Computed values

Li2InGaS4 (I-4) was studied in hybrid DFT (HSE06), where its V/N equals 21.4 A^3/atom. Ni(BF4)2 (C2/c) was studied in r2SCAN+U+rVV10, where its V/N equals 11.6 A^3/atom. stillwellite-type CaBPO5 was studied in DFT (r2SCAN), where its V/N equals 10.6 A^3/atom. Measurements on it find a volume of 10.65 Å³/atom (diffraction). Within DFT (r2SCAN), MgAgSb (F-43m) is found to have a V/N of 23.0 A^3/atom. As measured, MgAgSb (I-4c2) has a volume of 22.27 Å³/atom (diffraction). Ruddlesden–Popper Sr3V2O7 (I4/mmm) (at 1.5 GPa) was studied in DFT (r2SCAN), where its V/N equals 12.3 A^3/atom. MgAl2 (I41/amd) was studied in DFT (r2SCAN), where its V/N equals 17.8 A^3/atom. Within DFT (r2SCAN), SrCu3Zn2 (Cmcm) is found to have a V/N of 17.4 A^3/atom. K3Sr2NpO6 (C2/m) was studied in r2SCAN+U, where its V/N equals 17.5 A^3/atom. theta-Al2O3 was studied in DFT (LDA), where its V/N equals 9.2 A^3/atom. Experimentally, it has a volume of 9.37 Å³/atom (diffraction). Within EAM (force field), L21 TaCo2Al is found to have a V/N of 13.7 A^3/atom. Sn3AuN (Pm-3m) was studied in optB86b-vdW, where its V/N equals 21.0 A^3/atom. Within DFT (r2SCAN), In2Cu2Hf2Se5S (Pm) (+3% uniaxial strain along [100]) is found to have a V/N of 24.4 A^3/atom. La2IrIn8 (P4/mmm) (-2% uniaxial strain along [110]) was studied in PET-MAD-S 1.6 (machine-learned potential), where its V/N equals 24.7 A^3/atom. As measured, unstrained La2IrIn8 (P4/mmm) has a volume of 24.79 Å³/atom (293 K, diffraction). C8H6Br2N2 (Pca21) was studied in r2SCAN+D3(BJ), where its V/N equals 11.8 A^3/atom. Within MACE-MPA-0 (machine-learned potential), Y4CSb2 (Fmmm) is found to have a V/N of 25.6 A^3/atom. Ti3Mo2 (R-3m) was studied in DFT (r2SCAN), where its V/N equals 16.2 A^3/atom. AgVGe (P4/nmm) was studied in r2SCAN+D3(BJ)-ATM, where its V/N equals 16.1 A^3/atom. Within DFT (r2SCAN), TbHS (P-6m2) is found to have a V/N of 15.3 A^3/atom. Na2CuAsSe2S2 (C2) was studied in DFT (r2SCAN), where its V/N equals 23.3 A^3/atom. AgHg2InSe2S2 (Fmm2) was studied in DFT (LDA), where its V/N equals 25.6 A^3/atom. ZrAu4In (Cmmm) was studied in DFT (r2SCAN), where its V/N equals 18.7 A^3/atom. Within r2SCAN+rVV10, SrMg2N2 (P-3m1) is found to have a V/N of 14.2 A^3/atom. Within revTPSS, cubic Ba2BiTaO6 (Fm-3m) (at 5 GPa) is found to have a V/N of 15.5 A^3/atom. Li3Be2As2Cl (I4/mmm) was studied in DFT (r2SCAN), where its V/N equals 15.3 A^3/atom. Ac4AlTe3 (Pm-3m) was studied in r2SCAN+rVV10, where its V/N equals 37.3 A^3/atom. Within r2SCAN+rVV10, NaLi2Sr8Cu2Si4Cl5 (P2/m) is found to have a V/N of 25.6 A^3/atom. Within DFT (r2SCAN), a random solid solution of Ta2.25Zr0.75AlC2 (P63/mmc) is found to have a V/N of 13.8 A^3/atom. SrLaCdIn (F-43m) was studied in vdW-DF, where its V/N equals 33.5 A^3/atom. Within DFT (r2SCAN), Cs2UTa3O12 (R-3m) is found to have a V/N of 16.9 A^3/atom. HfZrCu2Ga2 (P-6m2) (2 + 2 superlattice) was studied in r2SCAN+SOC, where its V/N equals 16.2 A^3/atom. Within r2SCAN+rVV10, Cs5LiBi2 (P63/mmc) is found to have a V/N of 51.9 A^3/atom. Within DFT (r2SCAN), BaVMnP2 (F222) (remark: not the ground state; doubtful: the cell isn't fully relaxed) is found to have a V/N of 20.7 A^3/atom.